With PBEsol, we obtain for rhombohedral AuSn in No. 166 a softest optical mode frequency at q = 0 (negative if unstable) of 104.7 1/cm.
In the lab, BiKMg (P4/nmm) at ambient pressure shows a thermal conductivity of 0.929 W/(m K) (single crystal, along c, 300 K, steady-state heater and sink) and a thermal conductivity of 3.4 W/(m K) (single crystal, in the basal plane, 300 K, steady-state heater and sink). With PBEsol, we obtain for tetragonal BiKMg in No. 129 (under an applied pressure of 2 GPa) a softest optical mode frequency at q = 0 (negative if unstable) of 56.32 1/cm, a mean κ_lat (T = 300 K) of 4.014 W m⁻¹ K⁻¹, a κL (⊥ c, 300 K) of 5.090 W m⁻¹ K⁻¹, a c-axis lattice thermal conductivity at 300 K of 1.861 W m⁻¹ K⁻¹ and a mean phonon thermal conductivity κph at 300 K, excluding phonon-isotope scattering of 4.084 W m⁻¹ K⁻¹.
With Stillinger-Weber (force field), we obtain for Cd2Hg2SSe3 in P3m1 a softest optical mode frequency at q = 0 (negative if unstable) of 37.37 1/cm.
With rVV10, we obtain for triclinic Cl2GaI in No. 2 a softest optical mode frequency at q = 0 (negative if unstable) of 35.65 1/cm.
With r2SCAN, we obtain for tetragonal ordered Sc0.5In0.5N in No. 141 (under an applied pressure of 10 GPa) a softest optical mode frequency at q = 0 (negative if unstable) of 152.8 1/cm, a mean κ_lat (T = 300 K) of 21.58 W m⁻¹ K⁻¹, a κL (⊥ c, 300 K) of 22.35 W m⁻¹ K⁻¹, a c-axis lattice thermal conductivity at 300 K of 20.05 W m⁻¹ K⁻¹ and a mean phonon thermal conductivity κph at 300 K, excluding phonon-isotope scattering of 21.61 W m⁻¹ K⁻¹.
Calculations on monoclinic HS2Sb in No. 12 (ε_biax = +2.4% in the (010) plane, all other strains zero) with BEEF-vdW yield a softest optical mode frequency at q = 0 (negative if unstable) of -48.68 1/cm.
With PET-MAD-S 1.6 (machine-learned potential), we obtain for monoclinic ordered Mg0.5Hg0.5S in No. 12 a softest optical mode frequency at q = 0 (negative if unstable) of 68.15 1/cm.
With MACE-MPA-0 (machine-learned potential), we obtain for tetragonal CaO9Ta7 in No. 123 a softest optical mode frequency at q = 0 (negative if unstable) of -145.9 1/cm.
With PBEsol, we obtain for monoclinic Ga2InP3 in No. 12 a softest optical mode frequency at q = 0 (negative if unstable) of 52.48 1/cm, a mean κ_lat (T = 300 K) of 21.70 W m⁻¹ K⁻¹ and a mean phonon thermal conductivity κph at 300 K, excluding phonon-isotope scattering of 21.96 W m⁻¹ K⁻¹.
Calculations on Cd4HgS5 in I-4 with PBEsol yield a softest optical mode frequency at q = 0 (negative if unstable) of 42.08 1/cm.
With HSE06, we obtain for tetragonal Cu3Hf2Rh in No. 99 a softest optical mode frequency at q = 0 (negative if unstable) of 75.42 1/cm.
Calculations on cubic AgHfPdZn in No. 216 with PET-OMAD-S (machine-learned potential) yield a softest optical mode frequency at q = 0 (negative if unstable) of 105.0 1/cm.
Calculations on cubic GaIrMgZr in No. 216 with HSE06 yield a softest optical mode frequency at q = 0 (negative if unstable) of 139.4 1/cm.
With PBEsol, we obtain for trigonal RuTi2 in No. 164 a softest optical mode frequency at q = 0 (negative if unstable) of 160.4 1/cm.
With PBEsol, we obtain for CsLiTiF6 in P312 a softest optical mode frequency at q = 0 (negative if unstable) of 49.00 1/cm, an average electronic part of the relative permittivity of 2.195, an isotropically averaged refractive index n(λ → ∞) of 1.482 and a Δn (ne − no) of 0.003.
Calculations on tetragonal Co2MoNi in No. 123 with PBEsol yield a softest optical mode frequency at q = 0 (negative if unstable) of 150.8 1/cm.
Calculations on hexagonal AuZn5 in No. 189 with HSE06 yield a softest optical mode frequency at q = 0 (negative if unstable) of 86.17 1/cm.
With HISS, we obtain for A15 AuNb3 a softest optical mode frequency at q = 0 (negative if unstable) of -45.04 1/cm.
With LDA, we obtain for tetragonal NiTa in No. 129 a softest optical mode frequency at q = 0 (negative if unstable) of 140.0 1/cm.
Calculations on LuBiO4 in C2/c with r2SCAN yield a softest optical mode frequency at q = 0 (negative if unstable) of 83.97 1/cm.
With r2SCAN, we obtain for monoclinic BiCrO4 in No. 15 a softest optical mode frequency at q = 0 (negative if unstable) of 49.76 1/cm.
Calculations on orthorhombic CHf3N3W in No. 38 with MACE-MPA-0 (machine-learned potential) yield a softest optical mode frequency at q = 0 (negative if unstable) of 48.38 1/cm.
Calculations on orthorhombic AsCa2Cd2ClS2 in No. 44 with PBEsol yield a softest optical mode frequency at q = 0 (negative if unstable) of -28.53 1/cm.
Calculations on orthorhombic bromine(I) chloride in No. 63 (biaxially strained by -1% in the (100) plane) with rVV10 (remark: doubtful: it relaxed to a cell whose proportions differ from the given one's by over 8%) yield a softest optical mode frequency at q = 0 (negative if unstable) of 46.70 1/cm.
With SG4, we obtain for tetragonal bismuth antimonate in No. 88 a softest optical mode frequency at q = 0 (negative if unstable) of 51.37 1/cm, an average electronic part of the relative permittivity of 6.078, an isotropically averaged refractive index n(λ → ∞) of 2.465 and a Δn (ne − no) of -0.027.
With r2SCAN, we obtain for monoclinic Br5Cd2ClSr in No. 8 a softest optical mode frequency at q = 0 (negative if unstable) of 27.28 1/cm, an average electronic part of the relative permittivity of 3.221 and an isotropically averaged refractive index n(λ → ∞) of 1.795.
With WC, we obtain for L12 Pt3Pb in Pm-3m a softest optical mode frequency at q = 0 (negative if unstable) of 76.73 1/cm.
With PBEsol, we obtain for trigonal N2OZr6 in No. 162 a softest optical mode frequency at q = 0 (negative if unstable) of 133.3 1/cm, a phonon resistivity ρph perpendicular to c at T = 300 K of 82.08 μΩ-cm, a 300 K lattice-scattering resistivity along c of 50.74 μΩ-cm, an EPC constant λ of 0.664 and an electronic mean free path at T = 300 K of 2.205 nm.
Experiment gives unstrained Si (Fd-3m) a thermal conductivity of 1.57 W/(cm K), or 157 W/(m K) (rounded guide value) and a thermal conductivity of 149 W/(m K) (from heat flux at 100 K/cm gradient). Experiment gives unstrained Si (diamond, Fd-3m) a thermal conductivity of 1.5 W/(cm K). With PBEsol, we obtain for hexagonal diamond elemental silicon in No. 194 ([0001] axis strained uniaxially by +1%) a softest optical mode frequency at q = 0 (negative if unstable) of 98.26 1/cm, a mean κ_lat (T = 300 K) of 100.0 W m⁻¹ K⁻¹, a κL (⊥ c, 300 K) of 103.7 W m⁻¹ K⁻¹, a c-axis lattice thermal conductivity at 300 K of 92.81 W m⁻¹ K⁻¹ and a mean phonon thermal conductivity κph at 300 K, excluding phonon-isotope scattering of 104.8 W m⁻¹ K⁻¹.
With r2SCAN, we obtain for trigonal Cd4HgS6Zn in No. 156 (same cell size and shape as Cd4HgZnSe6) a softest optical mode frequency at q = 0 (negative if unstable) of 24.35 1/cm.
With WC, we obtain for tetragonal Hf2InMo in No. 123 (under an applied pressure of 6 GPa) a softest optical mode frequency at q = 0 (negative if unstable) of 98.31 1/cm.
Calculations on tetragonal Mn2PtW in No. 123 with PBEsol (remark: doubtful) yield a softest optical mode frequency at q = 0 (negative if unstable) of 111.7 1/cm.